{"formula": "InAsO₃", "sg": "R3m, #160", "xc": "HSE", "volume [Å3/atom]": 15.7}
{"formula": "C₁₀H₁₀N₄OS", "sg": "P1̄, #2", "xc": "r²SCAN+rVV10", "volume [Å3/atom]": 9.7}
{"formula": "YSrB₁₂", "sg": "Fm3̄m, #225", "xc": "r²SCAN", "volume [Å3/atom]": 10.1}
{"formula": "Nb", "sg": "Fd3̄m, #227", "xc": "GGA-PBEsol", "volume [Å3/atom]": 18.3, "measured": "Nb (Im-3m): volume 18.56 Å³/atom (diffraction)"}
{"formula": "In₄Cu₄Se₇S", "sg": "Imm2, #44", "case": "[010] axis strained uniaxially by -2.4%", "xc": "r²SCAN", "volume [Å3/atom]": 23.9}
{"formula": "Mo₃Sc₂GeB₂", "sg": "I4cm, #108", "xc": "r²SCAN", "volume [Å3/atom]": 14.2}
{"formula": "W54N", "sg": "P4/mmm", "case": "no spin", "xc": "r²SCAN", "volume [Å3/atom]": 15.8}
{"formula": "YAu", "sg": "P63/mmc", "xc": "LDA", "volume [Å3/atom]": 24.2, "measured": "YAu (Pm-3m): volume 22.54 Å³/atom (diffraction)"}